* DyPtGa (Pnma): a learned potential, quasi-harmonic to first order, on a structure that the potential relaxed and DFT didn't average linear thermal expansion coefficient at room temperature (machine-learning potential) 10.6 10⁻⁶/K, MLIP-predicted mean CLTE, 300 K to 1000 K 10.9 10⁻⁶/K, Grüneisen parameter γ at room temperature (MLIP) 1.87, αV KT (300 K, ML potential) 3.93 MPa/K, MLIP-predicted coefficient of thermal expansion αa at room temperature 16.3 10⁻⁶/K, coefficient of thermal expansion in the b direction at room temperature calculated with a machine learning interatomic potential 6.2 10⁻⁶/K
* Cs3HgCd2As3 (P-62m): HSEsol enthalpy of formation -0.45 eV/atom
* Mg3SSeTe (P3m1): PBE+D3(BJ) (remark: doubtful: it includes the strain energy of another functional's geometry) enthalpy of formation -1.13 eV/atom
* Ca3Sc2Ge3O12 (Ia-3d): r2SCAN calculated band-gap energy 4.30 eV
* Li4Pd2HF (P3m1): r2SCAN mean atomic volume 10.9 Å^3/atom
* BiSb3Te6 (Cm), sheet, 1 layer: PBE+D3(BJ) energy of cleavage 0.65 J m-2
* Eu2Pd4CuAu (P4/mmm): r2SCAN enthalpy of formation -0.52 eV/atom
* CoNiSi4 (R-3m), (11-20) surface, 7.5 Å film: PBEsol density of electronic states g(E) within roughly 0.2 eV on either side of the Fermi level 0.382 states/eV per atom
* double perovskite Ba2CaMoO6: r²SCAN+rVV10 enthalpy of formation -3.02 eV/atom
* Hf2CO (R3m), on the lattice of Hf2CN: AM05 calculated band-gap energy 0.00 eV
* ordered CdS0.2Te0.8 (R3m), +1.6% uniaxial strain along [11-20], other dimensions held: PBEsol (remark: doubtful: the gap is so narrow that the bands may be inverted) electron effective mass m* 0.05 mₑ
* Cr3P (I-4), Co replacing Cr (next to 12 Cr and 2 P), 8.33% Co: r2SCAN density of electronic states g(E) within roughly 0.4 eV on either side of the Fermi level 0.887 states/eV per atom
* NaHF2 (Pnnm), gap: G0W0: the Bethe-Salpeter equation (on r²SCAN's bands, from G0W0's gap) calculated first bright exciton energy (based on the G0W0 gap) 10.49 eV
* cristobalite-type BPO4 (I-4), at 16 GPa: PBEsol relative change in volume ΔV/V0 -18.87 %
* Bi2ThO4F2 (C2/m): r2SCAN enthalpy of formation -2.65 eV/atom
* ZrWC (P3m1): PBEsol (remark: doubtful) phonon contribution to the basal-plane electrical resistivity at room temperature 138.3 μΩ-cm, phonon contribution to the c-axis resistivity at room temperature 157.4 μΩ-cm, λe-ph 0.472, mean free path of electrons at room temperature 2.432 nm
* Ti (P6/mmm): MEAM (force field) (remark: without LO-TO splitting) highest Γ-point phonon frequency 254 cm⁻¹
* Be5Ge3Si2N10 (P1): PBE formation energy ΔEcp relative to the most competing phases 24 meV/atom
* CaNiSi (Pnma): r2SCAN enthalpy of formation -0.52 eV/atom
* LiCuAl2Se4 (Pc): r2SCAN theoretical density 4.09 g cm⁻³, formation energy ΔEcp relative to the most competing phases 8 meV/atom, cohesive energy 3.85 eV/atom
* ordered InP0.5Sb0.5 (P-4m2): PBEsol cell parameter a 4.374 Å, c 6.208 Å, theoretical density 5.347 g cm⁻³, average nearest-neighbor distance ⟨dNN⟩ 2.639 Å
* RbCdScTe3 (Cmcm): PBEsol (remark: without LO-TO splitting) highest Γ-point phonon frequency 219 cm⁻¹
* Li2LaPd2 (I4/mmm): PBEsol, at 300 K with vibrations atomic volume at room temperature with phonon contributions (PBEsol) 19.32 Å^3/atom
* MoGaB (Cmcm): a learned potential, quasi-harmonic to first order, on a structure that the potential relaxed and DFT didn't axial thermal expansivity (1/c)(dc/dT) at room temperature from an ML potential 4.8 10⁻⁶/K
* RbPt3B2 (P6/mmm): PBE theoretical density 12.48 g cm⁻³, formation energy ΔEcp relative to the most competing phases 37 meV/atom, cohesive energy 5.14 eV/atom, DOS at EF 0.24 per eV per atom
* Li4Ni3ScO8 (R-3m), double counting: following, kelvin: 600: PBEsol+DMFT at 600 K relative DMFT spectral weight of the magnetic ions at the poorer gap edge (taken as 0 for no gap or a gap set by a wide band) 0.0 %
* Ti5W3B4N4 (Pmm2): r2SCAN magnetic moment 0.00 μB per atom
* PbCl2-type BaBrCl (Pnma): r2SCAN ω_max(Γ) without LO-TO splitting 188 cm⁻¹, position of the strongest Raman peak between 120 and 400 cm⁻¹ 159 cm⁻¹, differential Raman cross-section per unit volume of the most intense peak between 120 and 400 cm⁻¹ 19.9 10⁻⁹ per cm and steradian, Raman efficiency summed over all non-longitudinal modes between 120 and 400 cm⁻¹ 61.1 10⁻⁹ per cm and steradian, peak area of the strongest Raman mode in the 120–400 cm⁻¹ region normalized to the area of the entire spectrum 15 %
* half-Heusler ScAuSn (F-43m): PBEsol (remark: without LO-TO splitting) highest Γ-point phonon frequency 208 cm⁻¹
* Cu3Au-type VPt3, double counting: fixed, kelvin: 600: PBEsol+DMFT at 600 K with a fixed double counting, paramagnetic paramagnetic DMFT band gap 0.0 eV, DMFT mass enhancement 1/Z 2.1, Sommerfeld coefficient γ per formula unit from DMFT 42.8 mJ/(mol K²), maximum single-axis long-lived local moment of the paramagnetic phase from DMFT 1.4 Bohr magnetons, largest DMFT instantaneous on-site magnetic moment (z component) 2.22 Bohr magnetons
* InSb-I: PBEsol mean atomic volume 34.6 Å^3/atom; vs expt.: volume = 33.85 Å³/atom (diffraction)
* CaSn (Cmcm): r2SCAN theoretical density 4.35 g cm⁻³, formation energy ΔEcp relative to the most competing phases -44 meV/atom, cohesive energy 3.42 eV/atom, DOS at EF 0.41 per eV per atom